First-principles data

crystal; symmetry; system; experiment; theory; remark; result
HfNbSn; P4/nmm; -; -; r2SCAN; -; "interband ε2 (0.5 eV) 46; interband ε2 (0.75 eV) 37; interband ε2 (1 eV) 33; interband ε2 (1.25 eV) 31; interband ε2 (1.5 eV) 24; interband ε2 (2 eV) 18"
Co₃Zn₂O₈; #186; -; -; r2SCAN+U shifted to the HSE06 gap; -; "computed onset above band gap 0.04 eV; onset of direct absorption at 10 per μm 2.37 eV; direct absorption at 589 nm 0.00 per μm; efficiency of an ideal solar cell 0.5 μm thick by direct absorption 15.1 %"
LBO (LBO); -; -; -; r2SCAN; -; "mean phonon frequency (Li) 347 cm-1; mean phonon frequency (B) 905 cm-1; mean phonon frequency (O) 590 cm-1"
MgCa₂SbAs; #36; at T = 300 K; -; r2SCAN+rVV10; -; "lattice thermal conductivity within one 100 nm grain (a) 2.9 W/(m K); lattice thermal conductivity within one 100 nm grain (b) 1.5 W/(m K); lattice thermal conductivity within one 100 nm grain (c) 1.8 W/(m K)"
GaCdSbTe; #160; -; -; r2SCAN+rVV10 and r2SCAN; -; "electron Frohlich coupling 0.060; electron polaron binding 1.3 meV; electron polaron mass 0.031 m_e; hole Frohlich coupling 0.179; hole polaron binding 4.0 meV; hole polaron mass 0.33 m_e"
NbPd6Cu; P4/mmm; -; -; r2SCAN; -; "reflectance (450 nm) 64 %; reflectance (550 nm) 69 %; reflectance (633 nm) 64 %; reflectance (650 nm) 63 %"
ReEuBa₂O₆; #225; -; -; r2SCAN; -; "field gradient Vzz (Ba) 0.00 ×10²¹ V/m²; field gradient Vzz (Eu) 0.00 ×10²¹ V/m²; field gradient Vzz (Re) 0.00 ×10²¹ V/m²; field gradient Vzz (O) 1.19 ×10²¹ V/m²; field gradient's asymmetry (O) 0.00; quadrupole coupling size (O) 0.735 MHz"
ZnLiRbPo₂; #119; -; -; r2SCAN+rVV10; -; "hole mass (in the ab plane) 0.72 m_e; hole mass (along c) 0.88 m_e"
TlVO(SO4)2; P212121; F on O's site, site 4a at 0.21 0.23 0.62, in the growth that favours it most; -; r2SCAN with HSE06 band edges; further charges may be stable; "formation energy with Fermi level at valence band top (charge +1) -1.38 eV; formation energy with Fermi level at valence band top (charge 0) 0.27 eV"
URbO₃; #221; -; -; r2SCAN+U; -; "electrons per atom (filled shells, O 2p) 4.7; band centre from the valence band top (filled shells, O 2p) -2.58 eV"
ZnAu₆Hf; #12; -; -; r2SCAN; -; mean interband ε2 from 800 to 2500 nm 42
BaV₂O₆ (barium metavanadate); #12; (010) surface, 7.5 Å thick film; -; r2SCAN; -; computed band gap 3.3 eV
OsCa₃LiO₆; #167; -; ordered moment 2.2 μB (for Os, neutron powder diffraction); r2SCAN+rVV10; -; spin moment of Os 1.30 μB
BiY₆Sb₃Se₂; #12; -; -; r2SCAN+rVV10; -; states at Fermi level with spin-orbit coupling 0.31 per eV per atom
InCu₂IrSc₄; #166; -; -; r2SCAN; -; "elastic constant (C11) 163 GPa; elastic constant (C12) 86.5 GPa; elastic constant (C13) 58.6 GPa; elastic constant (C33) 194 GPa; elastic constant (C44) 40.1 GPa; elastic constant (C14) -9.3 GPa"
Ru₂LaCP; #63; -; -; PBEsol; -; "density 8.374 g/cm³; mean distance to the nearest neighbour 2.154 Å; lattice constant a 3.923 Å; lattice constant b 10.91 Å; lattice constant c 7.115 Å; mean distance from the La site to its 4 nearest neighbours 2.701 Å"
NpUCs₂S₄; #10; -; -; r2SCAN+rVV10; -; "states at the Fermi level per eV per atom of its element (U 6d) 0.33; states at the Fermi level per eV per atom of its element (U 5f) 0.32; states at the Fermi level per eV per atom of its element (Np 6d) 0.24; states at the Fermi level per eV per atom of its element (Np 5f) 0.047; states at the Fermi level per eV per atom of its element (S 3p) 0.031"
Sn₄ZnAu₃Sr₂; #115; -; -; r2SCAN; -; "plasma frequency 4.86 eV; rms Fermi velocity 8.53 ×10⁵ m/s; resistivity times mean free path 18.4 ×10⁻¹⁶ Ω m²; lowest plasma frequency 3.80 eV; highest plasma frequency 5.31 eV; resistivity times mean free path along best axis 15.3 ×10⁻¹⁶ Ω m²"
LaCo2CmO6; Pmc21; -; -; r2SCAN+U; -; volume 11 Å³/atom
La3GaTe2; Fddd; neutral Te vacancy; -; r2SCAN+rVV10; -; change of the net moment by a vacancy 0.00 μB
Sn₂CdPbSe₄; #10; under biaxial strain of +1.6% in the (001) plane, other dimensions fixed; -; PBEsol; -; lowest optical phonon at the zone centre (negative if imaginary) 19.20 cm⁻¹
Mg₅Sb; #65; -; -; MACE-MPA-0 (machine-learned potential); -; volume 23 Å³/atom
BiAlBa₂Sb; #59; -; -; r2SCAN+rVV10; -; "quadrupole coupling size (Al) 7.90 MHz; highest NQR line (Al) 2.20 MHz; field gradient Vzz (Bi) 51.6 ×10²¹ V/m²; field gradient's asymmetry (Bi) 0.20; quadrupole coupling size (Bi) 527 MHz; highest NQR line (Bi) 87.5 MHz"
Zn₃Pt; #139; -; -; r2SCAN; -; "superconducting temperature at other mu star (0.10) 0.28 K; superconducting temperature at other mu star (0.16) 0.00 K"
ThGeO4; I41/a; holes; -; HSE06 with spin–orbit coupling; -; "Seebeck coefficient at 900 K (doping 1e+18 per cm³) 867 μV/K; Seebeck coefficient at 900 K (doping 1e+19 per cm³) 669 μV/K; Seebeck coefficient at 900 K (doping 1e+20 per cm³) 470 μV/K; Seebeck coefficient at 900 K (doping 1e+21 per cm³) 273 μV/K"
Cu₂YSr; #38; -; -; r2SCAN; -; "mean Bader basin volume (Sr) 21.5 Å³; mean Bader basin volume (Y) 22.8 Å³; mean Bader basin volume (Cu) 28.3 Å³"
SnSi₅; #44; -; -; PET-OMAD-S (machine-learned potential); -; elastic Debye temperature 412.6 K
MnAlB; C2/m; -; -; r2SCAN+DMFT at 600 K with a fixed double counting, paramagnetic; -; "paramagnet's gap by DMFT 0.0 eV; mass enhancement by DMFT 1.33; electronic heat capacity coefficient γ by DMFT, per formula unit 1.5 mJ/(mol K²); largest instantaneous local moment along one axis by DMFT 1.82 μB; paramagnet's largest lasting local moment along one axis by DMFT 0.14 μB"
C₂₁H₁₆ClNO; #2; -; -; r2SCAN+rVV10; -; "field gradient Vzz (O) -15.6 ×10²¹ V/m²; field gradient's asymmetry (O) 0.14; quadrupole coupling size (O) 9.66 MHz; highest NQR line (O) 2.89 MHz; field gradient Vzz (N) -6.69 ×10²¹ V/m²; field gradient's asymmetry (N) 0.57"
ordered Cd₀.₅Zn₀.₅Se; #115; -2% equibiaxial strain in (001); -; LDA; -; "energy relative to the unstrained cell 3.946 meV/atom; mean in-plane stress, positive in tension -1.339 GPa"
Sc3RuGa3Sn2; P-62m; -; -; r2SCAN; -; "unscreened plasma energy of free electrons 2.02 eV; least unscreened plasma energy over polarisations 1.76 eV; lowest plasmon 14.79 eV; sunlight absorbed by an opaque piece 48 %; daylight through a 10 nm film 20 %; width of hyperbolic range 0.00 eV"
a-Si₁₅.₇Al₁₁.₉Sr₇.₃Y₃.₄O₆₁.₇; -; -; -; r2SCAN; a learned potential made the glass; formation energy -3.168 eV/atom